Formula, Space group, Case, Theory, Remark, Result, lab value
SrRh₂(P₂O₇)₂, No. 2, 300 K, r2SCAN, -, lattice thermal conductivity 3.2 W/(m K); isotopically pure lattice thermal conductivity 3.2 W/(m K); lattice thermal conductivity in 100 nm grains 2.5 W/(m K); lattice thermal diffusivity 1.5 mm²/s; isochoric heat capacity 2.21 MJ/(m³ K); heat capacity weighted anharmonic linewidth percent of frequency 2.1, -
ZnHfN₂, No. 156, -, r²SCAN+rVV10, -, calculated band gap 2.61 eV, -
Ti₂(SO₄)₃, No. 2, -, HSE06, -, electronic permittivity 2.72; refractive index 1.65; birefringence 0.027; reflectance below the gap 0.060; electronic polarisability 20.2 Å³ per formula unit, -
C₈H₁₆CuIN₂, No. 20, -, HSE06, -, calculated least direct gap 4.32 eV; calculated band gap with spin-orbit coupling 4.27 eV; calculated least direct gap with spin-orbit coupling 4.29 eV, -
Pd₂CuAg, No. 166, -, r2SCAN, -, plasma frequency 6.35 eV; rms Fermi velocity 6.85 ×10⁵ m/s; resistivity times mean free path 9.30 ×10⁻¹⁶ Ω m²; lowest plasma frequency 5.68 eV; highest plasma frequency 6.65 eV; resistivity times mean free path along best axis 7.90 ×10⁻¹⁶ Ω m², -
Cs₃SiF₇, No. 127, -, HSE06, -, calculated least direct gap 7.89 eV; calculated band gap with spin-orbit coupling 7.88 eV, -
Ca2TeCl2, P-3m1, -, HSE06+BSE, -, binding energy of the lowest direct exciton 0.495 eV; energy of the lowest bright exciton 3.631 eV; refractive index at 589 nm with excitons 2.339, -
Ra₃Bi₂MgO₉, No. 164, -, r2SCAN, -, plasma frequency 0.50 eV; rms Fermi velocity 2.20 ×10⁵ m/s; resistivity times mean free path 664 ×10⁻¹⁶ Ω m²; lowest plasma frequency 0.50 eV; highest plasma frequency 0.51 eV; resistivity times mean free path along best axis 649 ×10⁻¹⁶ Ω m², -
BaZnVF₇, No. 14, -, r²SCAN+U, -, "electrons per atom (filled shells, Ba 5p) 6.0; band centre from the valence band top (filled shells, Ba 5p) -11.36 eV; electrons per atom (filled shells, Zn 3d) 10; band centre from the valence band top (filled shells, Zn 3d) -4.95 eV; electrons per atom (filled shells, V 3d) 2.9; band centre from the valence band top (filled shells, V 3d) -2.30 eV", -
bixbyite In₂O₃, No. 206, Mg_In–W_In center, HSE06, -, binding energy (positive if they attract) (Mg_In(-1) + W_In(+3) → Mg_In–W_In(+2)) 1.27 eV, -
RbAg₂FeF₈, No. 2, -, r²SCAN+U, -, calculated band gap 1.04 eV, -
rhombohedral BaNiF₆(101̄0) on top of cubic C(100), -, -, r²SCAN+rVV10 with HSE06 band edges, -, valence offset (film less substrate) -2.21 eV; conduction offset (film less substrate) -3.53 eV, -
MgTiO₃, No. 2, -, PBEsol, -, volume 14.2 Å³ per atom, MgTiO3 (R-3): volume 10.25 Å³/atom (diffraction)
maricite-type AgMgVO₄, -, "point defect F_O, 4c lattice site at (0.38, 0.25, 0.71) in reduced coordinates", r²SCAN with HSE06 band edges, further charges may be stable, zero phonon line (hole capture at charge 0) 2.62 eV; relaxation energy (hole capture at charge 0) 0.76 eV; mean phonon energy (hole capture at charge 0) 75 meV; lower bound on the Huang Rhys factor (hole capture at charge 0) 10.1; classical barrier to nonradiative capture (hole capture at charge 0) 1.15 eV; emission peak if radiative (hole capture at charge 0) 1.87 eV, -
CaGeWO6, P-31c, -, HSE06, -, calculated least direct gap 4.19 eV; calculated band gap with spin-orbit coupling 4.12 eV; calculated least direct gap with spin-orbit coupling 4.12 eV, -
C6H8FeN4O3, P-1, -, r²SCAN+rVV10, -, nearest neighbours (C–H) 1.07 Å; nearest neighbours (C–O) 1.16 Å; nearest neighbours (O–N) 1.17 Å; nearest neighbours (C–N) 1.36 Å; nearest neighbours (Fe–N) 1.64 Å, -
Al₂MoO₆, No. 136, -, strained cells' stresses (r²SCAN+U), -, "longitudinal modulus, as AMSET was given it 417 GPa", -
cubic AlF₃, -, -, r2SCAN, -, strongest infrared line 666 cm-1; strongest infrared line's intensity 872 km/mol; total infrared intensity 1501 km/mol; highest polar longitudinal frequency 814 cm-1, -
BaNb₂O₆, No. 12, [001] axis strained uniaxially by -2.4%, HSE06, -, lattice constant a 9.980 Å; lattice constant b 3.912 Å; lattice constant c 7.657 Å; density 5.023 g/cm³; mean distance to the nearest neighbour 1.940 Å; shortest distance from O to its first shell of neighbours 1.792 Å, unstrained BaNb2O6 (phase not stated): density 5.44 g/cm³
BiSb₇O₁₄, No. 1, -, TPSS, -, electron effective mass 0.88 electron masses, -
LiTaO₃, No. 62, -, r2SCAN, -, bulk over shear modulus 1.14; longitudinal sound speed 4.97 km/s; transverse sound speed 3.16 km/s; mean sound speed 3.47 km/s; Debye temperature 478 K; minimum lattice thermal conductivity 1.3 W/(m K), "LiTaO3 (R3c): longitudinal speed of sound 6.19 km/s, Debye temperature 452 K (single crystal, diffraction); LiTaO3 (trigonal, R3c): transverse speed of sound 3.514 km/s (298 K, Hill average of measured adiabatic single-crystal elastic constants)"
Ag2Se, Pnma, -, r²SCAN+SOC, "The undoped crystal's own electrons and holes change the coefficient by 10 μV/K or more up to 10¹⁹ per cm³ at 300 K, up to 10²⁰ at 600 K and up to 10²⁰ at 900 K, and the second set's often at heavier doping and lower temperature too. Those values hang on the gap, and on giving electrons and holes the same relaxation time. r2SCAN usually makes a gap too narrow. HSE06 gives these bands a gap of 0.28 eV", "undoped Seebeck coefficient (c, 300 K) 60 μV/K; undoped Seebeck coefficient (c, 600 K) 93 μV/K; undoped Seebeck coefficient (c, 900 K) 86 μV/K", -
BaB₂S₃O₁₃, No. 62, -, r2SCAN, -, bulk over shear modulus 1.44; longitudinal sound speed 4.62 km/s; transverse sound speed 2.77 km/s; mean sound speed 3.07 km/s; Debye temperature 392 K; minimum lattice thermal conductivity 1.0 W/(m K), -
CsYCdSe₃, No. 63, -, r²SCAN+rVV10, -, hole mass (along a) 0.36 m_e; hole mass (along c) 1.6 m_e; hole mass (along b) 3.6 m_e, -
In₄AlP₂Sb₃, No. 160, -, LDA, -, formation energy -0.14 eV per atom, -
Sc₃Pt₄In₄, No. 71, -, r2SCAN, -, colour CIELAB (L*) 80; colour CIELAB (a*) 0.00; colour CIELAB (b*) 9; colour CIELAB (C*) 9, -
MgRhCu₂, No. 123, -, PBEsol, -, lowest optical phonon at the zone centre (negative if imaginary) 168.0 cm⁻¹; resistivity from phonons at 300 K (in the basal plane) 7.199 μΩ cm; resistivity from phonons at 300 K (along c) 8.794 μΩ cm; electron-phonon coupling constant λ 0.192; electrons' mean free path at 300 K 13.29 nm, -
BiCuGe₂O₆, No. 15, -, r2SCAN, -, mean Bader charge (Bi) 2.04 e; mean Bader charge (Cu) 0.70 e; mean Bader charge (Ge) 2.47 e; mean Bader charge (O) -1.28 e, -
V₆Cr₅Fe, No. 71, -, r2SCAN, -, elastic constant (C11) 205 GPa; elastic constant (C12) 56.8 GPa; elastic constant (C13) 124 GPa; elastic constant (C22) 274 GPa; elastic constant (C23) 59.7 GPa; elastic constant (C33) 208 GPa, -
Li₃Ca₂Ni₃N₃, No. 189, -, r²SCAN+DMFT at 600 K, -, "magnetic ions' share of the states at the poorer edge of the gap by DMFT, taken as 0 if there is no gap or a wide band sets it 0.00 %", -
Gd5In3O, I4/mcm, "(102) surface, ending in Gd over In", r2SCAN, -, moment within spheres of topmost atoms (Gd) 7.28 μB, -
Hf₄N₃(101̄4) surface, No. 166, -, r2SCAN, -, surface energy 2.26 J/m², -